Measured properties

formula & method & cell volume [Å³] \\
\hline
DyVO4 (I41/amd, 24 atoms per cell, diffraction) & experiment & 320.1 \\
Fe3S (Cr3P type, I-4, Z = 8, 298 K) & experiment & 377 \\
BC20BrF14 (P-1, 72 atoms per cell, 173 K, diffraction) & experiment & 940.7 \\
AgAlO2 (R-3m, hexagonal axes, 12 atoms per cell) & experiment & 132.1 \\